Simulation summary

Task: estimate the HSEsol result for stannite Cu2ZnSiTe4 (space group I-42m).
Answer: mean atomic volume 26.0 Å³ per atom

Q: What does DFT (r2SCAN) give for ThCdNAs (space group R-3m) (-0.75% uniaxial strain along [11-20])?
A: The mean atomic volume is 20.9 Å³ per atom.

Q: What does DFT (r2SCAN) give for Zn5IrLa6 (space group Cmmm)?
A: The mean atomic volume is 25.8 Å³ per atom.

Q: What does DFT (r2SCAN) give for Ga4Mn3 (space group C2/m)?
A: The mean atomic volume is 15.2 Å³ per atom.

Q: What does DFT (r2SCAN) give for RuMnLiO6 (space group C2)?
A: The mean atomic volume is 11.6 Å³ per atom.

Q: What does DFT (r2SCAN) give for PdPtAgGa (space group I4/mmm)?
A: The mean atomic volume is 15.3 Å³ per atom.

Q: What does DFT (r2SCAN) give for Sr2Pt2Al3 (space group C2/m)?
A: The mean atomic volume is 22.2 Å³ per atom.

Q: What does DFT (PBEsol) give for PtNiCo2Hf4 (space group P-1) (m/n superlattice, m = 2, n = 2)?
A: The mean atomic volume is 16.1 Å³ per atom.

Task: estimate the WC result for Ruddlesden-Popper ZrBa2O4 (space group I4/mmm).
Answer: mean atomic volume 16.7 Å³ per atom
Measurements on it find a volume of 17.16 Å³/atom (diffraction).

Q: What does hybrid DFT (HSE06) give for GaAuTiSc (space group P4mm)?
A: The mean atomic volume is 17.5 Å³ per atom.

Q: What does DFT (r2SCAN) give for ScCu8 (space group I4/mmm)?
A: The mean atomic volume is 12.5 Å³ per atom.

Q: What does SCAN+rVV10 give for BiTi3 (space group Pm-3n)?
A: The mean atomic volume is 18.1 Å³ per atom.

Task: estimate the DFT (r2SCAN) result for InAl2C (space group P63/mmc) (at 4 GPa).
Answer: mean atomic volume 14.2 Å³ per atom

Task: estimate the hybrid DFT (HSE06) result for Mo2NbHf (space group P4/mmm).
Answer: mean atomic volume 17.2 Å³ per atom

Task: estimate the DFT-LDA result for ZrTaHf2 (space group Fm-3m).
Answer: mean atomic volume 19.6 Å³ per atom

Q: What does r2SCAN+U+rVV10 give for Na2PbVCl8 (space group P2/m)?
A: The mean atomic volume is 25.0 Å³ per atom.